First-principles data

With r2SCAN+D3(BJ), we obtain for C30H12O4 (P-1, no. 2) (under 8 GPa) a calculated smallest direct gap of 1.223 eV. In the lab, C30H12O4 (P-1) shows an optical gap of 2.2 eV (film, UV-vis absorption onset).
With r²SCAN, we obtain for Ti3VIn2N2 (P3m1) a field gradient Vzz (V) of -0.52 ×10²¹ V/m², a field gradient's asymmetry (V) of 0.57, a quadrupole coupling size (V) of 0.650 MHz and a highest NQR line (V) of 0.134 MHz.
Calculations on Ca2MgSe3 (P-3m1, no. 164) (fixed Ca2MgS3 cell) with HSE yield a calculated band gap of 2.8 eV.
With r²SCAN, we obtain for ditantalum pentoxide (Pmmn, no. 59) (under 20 GPa) a volume of 13 Å³/atom. In experiments on Ta2O5 (Pmmm) at ambient pressure, the volume is 12.73 Å³/atom (diffraction).
With r2SCAN+rVV10, we obtain for a film of cubic MgO (100) on cubic CoO (100) a work of separation of 2.48 J/m², a shortest distance across of 2.07 Å and an interface dipole of -0.85 eV.
With r²SCAN, we obtain for Mg2PdCu (P4/mmm) a states at the Fermi level of 0.34 per eV per atom.
With PBE+D3, we obtain for NaYbS2 (R-3m, no. 166) a spin moment of Yb of 0.52 μB.
With PBE0, we obtain for a niobium–indium defect pair (NbHf–InHf) in monoclinic hafnium(IV) oxide a binding energy (positive if they attract) (In_Hf(0) + Nb_Hf(+1) → In_Hf–Nb_Hf(+1)) of 0.14 eV, a binding energy (positive if they attract) (In_Hf(-1) + Nb_Hf(+1) → In_Hf–Nb_Hf(0)) of 0.33 eV, a binding energy (positive if they attract) (In_Hf(-1) + Nb_Hf(0) → In_Hf–Nb_Hf(-1)) of 0.08 eV and a binding energy (positive if they attract) (In_Hf(-1) + Nb_Hf(-1) → In_Hf–Nb_Hf(-2)) of -0.22 eV.
Calculations on ZrVO4 (P21/c, no. 14) with r2SCAN+U shifted to the HSE06 gap yield a refractive index at 589 nm (at 33° from a) of 2.39, a refractive index at 589 nm (along b) of 2.51 and a refractive index at 589 nm (at 11° from c) of 2.52.
Calculations on electrons in BiTeS (C2/m, no. 12) with r2SCAN with spin–orbit coupling (remark: The undoped crystal's own electrons and holes change the coefficient by 10 μV/K or more up to 10²⁰ per cm³ at 300 K, up to 10²⁰ at 600 K and up to 10²⁰ at 900 K, and the second set's often at heavier doping and lower temperature too. Those values hang on the overlap, and on giving electrons and holes the same relaxation time. r2SCAN can close a real gap. HSE06 gives these bands no gap) yield a Seebeck coefficient at 300 K (doping 1e+18 per cm³) of -78 μV/K, a Seebeck coefficient at 300 K (doping 1e+19 per cm³) of -80 μV/K, a Seebeck coefficient at 300 K (doping 1e+20 per cm³) of -88 μV/K and a Seebeck coefficient at 300 K (doping 1e+21 per cm³) of -12 μV/K.
Calculations on a self-trapped electron in NbFeSb (F-43m) with r²SCAN (remark: no self-trapped carrier was found) yield a trapping energy of 0.00 eV.
Calculations on Sr6YRh(BO3)6 (R-3) with r²SCAN yield a vibrational free energy (50 K) of 88 meV/atom, a vibrational free energy (100 K) of 87 meV/atom, a vibrational free energy (200 K) of 78 meV/atom, a vibrational free energy (298 K) of 62 meV/atom, a vibrational free energy (600 K) of -19 meV/atom and a vibrational free energy (1000 K) of -177 meV/atom.